{"formula": "Ag5Br5Cl2", "sg": "No. 2", "xc": "HSE06", "max. abs. magnetic moment per Ag atom (within atomic spheres) [Bohr magnetons]": 0.30, "max. abs. magnetic moment per Br atom (within atomic spheres) [Bohr magnetons]": 0.24}
{"formula": "AgBiRb2", "sg": "No. 63", "xc": "r²SCAN+rVV10", "Rb 4p electron count per atom (filled states)": 6.0, "DOS-weighted average of E − E_VBM over occupied Rb 4p states [eV]": -12.00, "Ag 4d electron count per atom (filled states)": 9.9, "DOS-weighted average of E − E_VBM over occupied Ag 4d states [eV]": -3.80, "Bi 6s electron count per atom (filled states)": 1.8, "DOS-weighted average of E − E_VBM over occupied Bi 6s states [eV]": -9.63}
{"formula": "C26H18N6O12", "sg": "No. 2", "xc": "r²SCAN+rVV10", "E above hull [meV per atom]": 427, "cohesive energy [eV/atom]": 5.10, "density ρ [g/cm³]": 1.68}
{"formula": "α-CF4", "sg": "C2/c", "lab value": "volume = 13.32 Å³/atom (diffraction)", "xc": "SevenNet-0+D3(BJ) (machine-learned potential)", "average volume per atom [A^3/atom]": 13.9}
{"formula": "Ba2GeSiSr2", "sg": "No. 115", "xc": "r2SCAN", "remark": "doubtful", "hole effective mass (harmonic mean over directions) [m_0]": 0.661}
{"formula": "Al9CaY2", "sg": "No. 166", "xc": "r2SCAN", "density ρ [g/cm³]": 3.221, "average nearest-neighbor distance ⟨dNN⟩ [Å]": 2.833, "cell parameter a [Å]": 5.601, "c [Å]": 26.23, "mean distance d_avg of the 20 nearest atoms from the Ca site [Å]": 3.485}
{"formula": "GaMoSi", "sg": "No. 43", "xc": "r2SCAN", "incompressibility [GPa]": 189}
{"formula": "YRh3C", "sg": "Pm-3m", "xc": "r2SCAN", "electrical resistivity at 300 K [micro-ohm cm]": 25.0}
{"formula": "RuPt", "sg": "P4/mmm", "case": "+2.25% shear strain between [100] and [001]", "xc": "r2SCAN", "remark": "without LO-TO splitting", "highest phonon wavenumber at q = 0 (without LO–TO splitting) [cm^-1]": 209}
{"formula": "Zr2O(PO4)2", "sg": "Cmce", "case": "at 600 K", "xc": "r2SCAN", "cubic force at classical thermal amplitudes (% of harmonic)": 18, "percentage contribution of four-phonon processes to the scattering of heat-carrying phonons": 29, "off-diagonal contribution to lattice thermal conductivity in percent": 28}
{"formula": "CaMgTl2", "sg": "No. 225", "xc": "r2SCAN", "D(EF) with spin-orbit interaction [per eV per atom]": 0.22}
{"formula": "Al7FMnNb8O31", "sg": "No. 1", "xc": "r2SCAN", "density ρ [g/cm³]": 4.33, "decomposition energy (negative if stable) [meV per atom]": 31, "cohesive energy [eV/atom]": 6.54}